Simulation summary

r2SCAN+U gives CsNaFe9(PO4)6F2 (P-1) a 5p-projected electron count per Cs site in the occupied bands of 6.0, a barycentre of the filled part of the Cs 5p band referenced to the valence band edge E_v of -8.01 eV, a 3d-projected electron count per Fe site in the occupied bands of 6.2, a barycentre of the filled part of the Fe 3d band referenced to the valence band edge E_v of -3.64 eV, a 3p-projected electron count per P site in the occupied bands of 1.0 and a barycentre of the filled part of the P 3p band referenced to the valence band edge E_v of -7.18 eV.
DFT (PBEsol) gives AuBO2 (No. 12) (using the AgBO2 cell parameters) a lowest q = 0 optical phonon frequency ν_opt (minus sign if imaginary) of 89.04 1/cm.
vdW-DF2 predicts that BaPO3 (No. 225) has a lowest q = 0 optical phonon frequency ν_opt (minus sign if imaginary) of -502.8 1/cm.
MS1 predicts that Ba (No. 63) has a V/N of 66.2 Å^3/atom. In experiments on Ba (Im-3m), the volume is 63.44 Å³/atom (300 K, diffraction).
r2SCAN+rVV10 gives Ba3Br5Cl (No. 15) an E(VB) − E(VB−1) of 0.00 eV.
r2SCAN meta-GGA predicts that Sc3IrSi3 (Pnma) has a modulus of rigidity (G) of 87 GPa and a Young's modulus of elasticity of 215 GPa.
r2SCAN+rVV10 gives non-crystalline Hf20.1Ta5.6Zr5.6Pb1.6O67.1 (remark: a learned potential made the glass) a harmonic vibrational heat capacity per unit mass at 500 K of 0.341 J g⁻¹ K⁻¹ and a harmonic vibrational heat capacity per unit mass at 600 K of 0.352 J g⁻¹ K⁻¹.
DFT-LDA gives LiMnBi (No. 129) (remark: not the ground state) a total magnetic moment per atom of 1.34 μ_B/atom.
r2SCAN+rVV10 gives Cu2B2Se3S (No. 5) a max. AOFM for longitudinal acoustic waves of 10.11 10⁻¹⁵ s³/kg, a highest value of the Brillouin figure n⁷p²/(ρv) of 434 10⁻⁹ m² s/kg, a pressure coefficient of the mean refractive index of 0.55 10⁻³ per GPa and a maximum stress-optic constant C of 24.11 per TPa.
HSE06 with spin–orbit coupling predicts that negative charge carriers (e⁻) in SrLaAuO3 (No. 63) has a 300 K Seebeck coefficient when doped to 1e+18 carriers per cubic centimeter of -583 uV/K, a 300 K Seebeck coefficient when doped to 1e+19 carriers per cubic centimeter of -384 uV/K, a 300 K Seebeck coefficient when doped to 1e+20 carriers per cubic centimeter of -187 uV/K and a 300 K Seebeck coefficient when doped to 1e+21 carriers per cubic centimeter of -31 uV/K.
r2SCAN meta-GGA predicts that LaCoNiAs2 (No. 129) has a fraction of the positive contribution to thermal expansion canceled by modes with negative Grüneisen parameters at 300 K (r2SCAN) of 0.00 %, a fully quasi-harmonic mean linear thermal expansivity at T = 300 K computed with r2SCAN of 14.3 ppm/K and a thermal stress σ_th per kelvin on Si (α from r2SCAN) of 2.46 MPa/K.
r2SCAN meta-GGA predicts that RuNb4S8 (No. 194) has a shortest Ru–S distance of 2.40 Å and a shortest Nb–S distance of 2.45 Å.
r2SCAN+rVV10 predicts that C21H28N2O6 (No. 1) has an energy above the ground-state hull of 205 meV per atom, a cohesive energy of the solid of 4.70 eV/atom and a density ρ of 1.39 g/cc.
DFT (PBEsol) predicts that Y2Ni2CSi2 (No. 12) (at 1.5 gigapascals) has a V/N of 14.9 Å^3/atom.
r2SCAN meta-GGA gives the (221) surface of Mo2TcB2 (P4/mbm) a surface energy of 3.04 J/m2.
r2SCAN+U gives MnAl2WO8 (No. 65) an elastic stiffness C44 of 148 GPa, an elastic stiffness C55 of 146 GPa and an elastic stiffness C66 of 59.0 GPa.
r2SCAN meta-GGA predicts that YCoZn4 (No. 216) has a N(E_F) of 0.085 per eV per atom.
r2SCAN+rVV10 with HSE06 band edges predicts that SrSn2As2 (0001) on top of barium hexafluorotitanate (11-20) (remark: this method failed a lab check: a barrier's change between two metals on one substrate) has an electron barrier height of 0.625 eV and a hole barrier height of 6.01 eV.
BEEF-vdW predicts that ZrRh (No. 65) has a DOS within ~0.4 eV of E_F of 0.986 states/eV per atom.
r2SCAN meta-GGA gives Hf3ZrZn2 (P4/mmm) a V/N of 19.5 Å^3/atom.
r2SCAN+rVV10 predicts that Bi (No. 63) has a ħω_p (intraband, unscreened) of 6.93 eV, a lowest bare plasma energy over all polarisations of 3.00 eV, a lowest volume plasmon energy E_p of 13.95 eV, a localized surface plasmon resonance quality factor −ε_1/ε_2 at 633 nm of 1.5 and an opaque-surface solar absorptance α_sol of 20 %.
r2SCAN with HSE06 band edges gives Cr on Ta's site in BiTaO4 (Pnna) a PL FWHM (300 K, electron capture, initial charge -1) of 0.72 eV.
r2SCAN meta-GGA predicts that ScZrZn4 (No. 71) has a modulus of rigidity (G) of 66.0 GPa, a Young's modulus of elasticity of 162 GPa, a Poisson's ratio (μ) of 0.23, a density ρ of 6.46 g/cc, a modulus of hydrostatic compression of 96.2 GPa and an A^U of 0.27.
r2SCAN meta-GGA predicts that Ca2Ir2Ge2C (No. 12) has an electric field gradient V_zz at Ca of 0.97 ×10²¹ V/m², an asymmetry parameter of the electric field gradient at Ca of 0.24, an absolute value of the nuclear quadrupole coupling constant of calcium of 0.957 MHz, a highest Ca NQR frequency of 0.204 MHz, an electric field gradient V_zz at Ge of 9.94 ×10²¹ V/m² and an asymmetry parameter of the electric field gradient at Ge of 0.01.